Calculated properties

Formula, Space group, System, Functional, Remark, Result, measured
hexagonal AsPbRb, P6_3mc, -, r2SCAN+rVV10, -, volume 34.6 Å³ per atom, -
orthorhombic GdTe6U, Amm2, -, r2SCAN+rVV10, -, barrier to sliding 4.03 meV/Å², -
rhombohedral SSc8Si3Te4, R-3m, -, r²SCAN, -, states at Fermi level with spin-orbit coupling 0.33 per eV per atom, -
monoclinic B2Eu2MnO6, C2/m, -, r2SCAN+U, -, electron mass (normal to the ab plane) 0.64 m_e; electron mass (along a) 0.91 m_e; electron mass (along b) 1.0 m_e, -
tetragonal GeHg2Se4, I-4, -, r2SCAN+rVV10, -, rms displacement along one axis at 0 K (Hg) 0.045 Å; rms displacement along one axis at 0 K (Ge) 0.042 Å; rms displacement along one axis at 0 K (Se) 0.045 Å, -
monoclinic Cd2Hg2SSe3, Pm, "bromine replacing sulfur, 1 in 4", r2SCAN+SOC, doubtful: it includes the strain energy of another functional's geometry, substitution energy 0.25 eV, -
Pt5Ni4Co, P4/mmm, +1.8% shear strain between [110] and [001], PBEsol+DMFT, -, largest lasting moment of a d shell in the paramagnet 1.220 μB; largest instantaneous moment of a d shell 1.772 μB; mass enhancement of the quasiparticles 1.916, -
AgAsO4, C2/c, at 600 K, r²SCAN, -, frequency below which heat is carried (50%) 52 cm-1; frequency below which heat is carried (90%) 195 cm-1, -
tetragonal TeV3, I-42m, -, TM, doubtful: it includes the strain energy of another functional's geometry, formation energy -0.03 eV per atom, -
tetragonal Ba3HfNb4O15, P4bm, -, r²SCAN, no self-trapped carrier was found, electron self-trapping energy 0.00 eV, -
orthorhombic GaNOZn, Pca2_1, "nickel replacing zinc, in equilibrium with the phases into which the crystal would decompose", r2SCAN with HSE06 band edges, further charges may be stable, formation energy with Fermi level in mid gap 2.80 eV, -
orthorhombic BW, Pnma, -, r²SCAN, -, volume 10.4 Å³ per atom, BW (I41/amd): volume = 10.27 Å³/atom (diffraction)
monoclinic Ga2O3, -, carbon–fluorine complex (C_O–F_O), HSE, C_O–F_O(+5) may not be converged; the host may rearrange around C_O–F_O(+3), transition level above valence band (+5/+3) 1.88 eV; transition level below conduction band (+5/+3) 2.30 eV, -
tetragonal F6MnNaSc, P4_2nm, -, r2SCAN+U, -, mean electron effective mass 3.50 electron masses, -
hexagonal GeNiTi, P-62m, at 20 GPa, GGA-PBEsol, -, density of states within about 0.2 eV of the Fermi level 0.614 states/eV per atom, -
hexagonal AlGeSr, P-6m2, -, G0W0@r2SCAN, -, lifetime of electrons at 2 eV by G0W0 4.6 fs; inelastic mean free path of electrons at 2 eV by G0W0 3.8 nm; inelastic mean free path of electrons at 5 eV by G0W0 1.0 nm; lifetime of holes at 2 eV by G0W0 6.2 fs; inelastic mean free path of holes at 2 eV by G0W0 2.5 nm, -
rhombohedral MgS, R3m, -, r²SCAN, -, bulk modulus 60 GPa, MgS (Fm-3m): bulk modulus = 78.9 GPa
monoclinic AsN, C2/m, -, r2SCAN+rVV10, -, "electrons per atom (filled shells, As 4s) 1.8; band centre from the valence band top (filled shells, As 4s) -9.81 eV; electrons per atom (filled shells, As 4p) 3.0; band centre from the valence band top (filled shells, As 4p) -2.44 eV; electrons per atom (filled shells, N 2p) 3.0; band centre from the valence band top (filled shells, N 2p) -6.58 eV", -
KTl2UBr8, P2/m, -, r2SCAN+rVV10, -, energy above hull 66 meV/atom; cohesive energy 3.27 eV/atom; density 4.67 g/cm³; formation energy with spin-orbit coupling -1.294 eV/atom, -
orthorhombic Al8Cu3Y3, Immm, -, r²SCAN, -, elastic constant (C44) 66.7 GPa; elastic constant (C55) 78.0 GPa; elastic constant (C66) 67.4 GPa, -
rhombohedral CN4Ti5, R-3m, -, optB86b-vdW, -, calculated band gap 0.00 eV, -
tetragonal FrInO2, I-42d, -, r²SCAN, -, electron density of states mass 0.29 m_e; effective density of conduction states at 300 K 3.9e+18 per cm³; distance to the next conduction band 3.37 eV; hole mass 4.3 m_e; hole density of states mass 6.6 m_e; effective density of valence states at 300 K 4.3e+20 per cm³, -
monoclinic Ag2IF·H2O, P2_1, -, r2SCAN+rVV10, -, field gradient Vzz (O) -9.16 ×10²¹ V/m²; field gradient's asymmetry (O) 0.99; quadrupole coupling size (O) 5.67 MHz; highest NQR line (O) 1.50 MHz; field gradient Vzz (I) -24.7 ×10²¹ V/m²; field gradient's asymmetry (I) 0.67, -
tetragonal Dy5Ni2Sb, I4/mcm, -, r²SCAN, -, superconducting gap without 4f moments 0.28 meV; gap spread without 4f moments 52 %; London penetration depth without 4f moments 120 nm; coherence length without 4f moments 99 nm; Sommerfeld coefficient with phonon enhancement 25 mJ/(K² mol of formula units); states of both spins at Fermi level 0.76 per eV per atom, -